First-principles data

Task: estimate the r2SCAN+rVV10 with HSE06 band edges result for Cmc21 Bi2SiO5(110) on I-42d MgGeP2(110).
Answer: barrier height for holes going from Bi2SiO5 to MgGeP2 -2.11 eV and barrier height for electrons going from MgGeP2 to Bi2SiO5 -0.459 eV

Task: estimate the DFT-r2SCAN result for WPd4Ag [Pmmm].
Answer: width of the hyperbolic frequency range 0.00 eV and average interband ε₂ between 800 and 2500 nm 40

In the lab, Pr6N3S4Br (Pnma) shows a volume of 22.57 Å³/atom (diffraction).
Task: estimate the DFT-r2SCAN result for Pr6N3S4Br [Pnma].
Answer: V/N 23.2 A^3/atom

Task: estimate the DFT-r2SCAN result for Ca2PuIr2 [Immm].
Answer: calculated band gap 0.00 eV